Simulation summary

r2SCAN run on tetragonal Sr₂Pd₃Ga₄Sn (P4̄m2, tetragonal) finished: N(E_F) with SOC = 0.49 per eV per atom
a learned potential run on glassy SiTaYOx (Si:Ta:Y = 49:41:10) finished: density = 4.506 g cm⁻³, total atomic number density = 65.193 atoms/nm³, mean cationic coordination number = 4.785
HSE06 run on rhombohedral ZnIrF₆ (R3̄, rhombohedral) finished: maximum absolute site-projected moment within Ir spheres = 0.55 Bohr magnetons
r2SCAN run on tetragonal BaRu₄Sn₆ (I4̄2m, tetragonal) finished: abs. cross section per particle volume (small sphere in water, 400–700 nm) = 9.1 μm²/μm³, abs. cross section per particle volume (small sphere in water, 700–1350 nm) = 4.0 μm²/μm³
r2SCAN+rVV10 with HSE06 band edges run on monoclinic ordered SnTe₀.₅S₁.₅ (C2/m, monoclinic), point defect Sᵢ, at the chemical potential limit most favorable to the defect (remark: further charges may be stable) finished: defect formation energy at the valence band maximum (q = 0) = 0.92 eV
Boltzmann equation in the hybrid HSE06 run on Nd2Pt2O7 (Fd-3m) finished: fractional contribution of the wave-like channel to κ_ph at T = 300 K (BTE, HSE06 force constants) = 3.27 %, κ_L anisotropy (max/min) at 300 K from the HSE06 phonon BTE = 1.00, LTC in the most thermally resistive direction at 300 K from the phonon Boltzmann equation at the HSE06 level = 14.25 W/mK, mean relative phonon linewidth at 300 K (HSE06) = 1.5 %, average lattice thermal conductivity at 300 K (HSE06) = 14.25 W/mK
r2SCAN run on Gd4MgRh (F-43m), (111) surface, ending in 3 Gd over Mg3Rh finished: work function = 3.40 eV
r2SCAN run on orthorhombic Ba2SiO4 (Pnma) finished: mean linear CTE at 300 K = 15.1 ppm/°C, thermodynamic Gruneisen parameter (300 K) = 1.76, thermal pressure slope α_V·K_T at 300 K = 3.5 MPa/K, ΔV_ZP/V_static = 0.66 % of volume, V(300 K) = 16.26 Å³ per atom, ρ(300 K) = 5.35 g cm⁻³; vs experiment: volume 15.84 Å³/atom (diffraction), density 5.48 g/cm³ (Eu2+-activated phosphor)
HSE06 run on (101̄0)-oriented trigonal ZrMoN₂ surface (P31m, trigonal), slab thickness = 6.0 Å (remark: doubtful: it includes the strain energy of another functional's geometry) finished: γ_surf = 3.18 J/m^2
r2SCAN run on monoclinic Y₂ScZr₃N₆ (C2/m, monoclinic) (remark: metallic, and in good metals electrons carry most of the heat) finished: ratio of bulk to shear moduli (K/G) = 1.39, speed of sound (longitudinal) = 8.28 km/s, v_t = 5.02 km/s, average sound velocity = 5.55 km/s, Θ_D = 708 K, lower limit of lattice thermal conductivity = 1.9 W/mK
r2SCAN+rVV10 with HSE06 band edges run on triclinic C₂₈H₁₆Cu₂FeN₁₂ (P1̄, triclinic), point defect Va_H, 2i position, fractional coordinates 0.17, 0.49, 0.91 finished: (+/0) CTL above the VBM = 0.02 eV, donor ionization energy (+/0) = 2.70 eV, acceptor ionization energy (0/-) = 1.67 eV, (0/-) CTL below the CBM = 1.05 eV
r2SCAN+rVV10 run on film of tetragonal SnO₂ (100) on hexagonal BeO (112̄0) finished: interfacial work of separation = 0.85 J/m^2, minimum distance across the interface d_min = 1.69 angstrom, interface dipole barrier = 0.36 eV
r2SCAN run on KLi2Cu2As2 (R-3m) finished: abs. cross section per particle volume (small sphere in water, 400–700 nm) = 16 μm²/μm³, abs. cross section per particle volume (small sphere in water, 700–1350 nm) = 16 μm²/μm³
r2SCAN run on tetragonal PtAuNiGa (P4/nmm, tetragonal) finished: density of states N(E) averaged over approximately E_F ± 0.2 eV = 0.422 states/eV per atom
r2SCAN run on trigonal Sc₂Mg₇ (P3̄1m, trigonal) finished: density of states at the Fermi level = 0.51 per eV per atom
r2SCAN+U run on tetragonal Sr₃Fe₂O₇ (I4/mmm, tetragonal) finished: calculated bandgap energy = 0.00 eV
r2SCAN+U run on cubic Zn₃Cr₄PaO₁₂ (Im3̄, cubic) finished: real permittivity ε′ at 633 nm = 6.7, imaginary part of the dielectric function at 633 nm = 2.4
r2SCAN run on RbAgO2 (Cmcm) finished: electron density-of-states effective mass = 3.3 m0, conduction band effective density of states N_c at 300 K = 1.5e+20 cm⁻³, energy separation between the two lowest conduction bands = 0.00 eV, hole effective mass = 3.1 m0, m*_DOS,h = 9.9 m0, hole effective density of states (Nv) at 300 K = 7.8e+20 cm⁻³
r2SCAN+rVV10 run on monoclinic Y₆CuTe₅ (C2/m, monoclinic) finished: interband imaginary permittivity ε″ at 0.5 eV = 23, interband imaginary permittivity ε″ at 0.75 eV = 21, interband imaginary permittivity ε″ at 1 eV = 19, interband imaginary permittivity ε″ at 1.25 eV = 13, interband imaginary permittivity ε″ at 1.5 eV = 8.4, interband imaginary permittivity ε″ at 2 eV = 5.6
r2SCAN run on orthorhombic CuAuSi (Fmmm, orthorhombic) finished: density of states at the Fermi level = 0.15 per eV per atom
r2SCAN+rVV10 run on (310)-oriented tetragonal K₃SiF₇ surface (P4/mbm, tetragonal) finished: γ_surf = 0.42 J/m^2
r2SCAN+rVV10 run on rhombohedral Bi₃Sb (R3m, rhombohedral) finished: compression modulus = 36 GPa
HSE06+D3(BJ) run on monoclinic NbOClBr₂ (C2, monoclinic) finished: minimum optical phonon frequency ω_min at the Γ point (imaginary modes negative) = 41.40 cm^-1
r2SCAN run on chalcopyrite BeSiP₂ finished: V/N = 16.7 Å³ per atom
r2SCAN+rVV10 run on monoclinic As₂O₃ (P2₁, monoclinic) finished: vib. free energy (50 K) = 66 meV atom⁻¹, vib. free energy (100 K) = 63 meV atom⁻¹, vib. free energy (200 K) = 50 meV atom⁻¹, vib. free energy (298 K) = 30 meV atom⁻¹, vib. free energy (600 K) = -67 meV atom⁻¹, vib. free energy (1000 K) = -250 meV atom⁻¹
HSE06 run on amorphous Zr2Al2O7, interstitial Br (remark: this method missed its lab check; a learned potential made the glass; often inside a band) finished: site-to-site standard deviation of the vertical transition level (0 → +1) relative to the valence band maximum = 0.24 eV
SevenNet-l3i5 (machine-learned potential) run on orthorhombic TiNbAl₄ (Amm2, orthorhombic) finished: compression modulus = 121 GPa
PET-OMat-S (machine-learned potential) run on Ba2MnPt3Sn4 (P-4m2), neutral Sn vacancy (site 1 of 3), 30-atom cell, from the pure elements finished: E_f = 1.69 eV
r2SCAN+rVV10 run on P63/mcm Zr5Ge3(10-10) on P-3m1 Cs2PtC2(10-10) finished: minimum distance across the interface d_min = 3.70 angstrom, interface dipole barrier = 2.62 eV
r2SCAN run on tetragonal HfCo₂Si₂ (I4/mmm, tetragonal) finished: energy of the highest-frequency phonon mode = 66 meV
r2SCAN run on CuAg4Ga7 (P-3m1) (remark: elastically unstable) finished: C11 = 81.6 GPa, C12 = 97.6 GPa, C13 = 65.2 GPa, C33 = 159 GPa, C44 = 24.8 GPa, C14 = -9.5 GPa
r2SCAN run on MnCo3NiAl4 (Cmmm) finished: density = 6.25 g cm⁻³, energy relative to the most stable decomposition products = 37 meV atom⁻¹, E_coh = 4.53 eV atom⁻¹, D(E_F) = 0.29 per eV per atom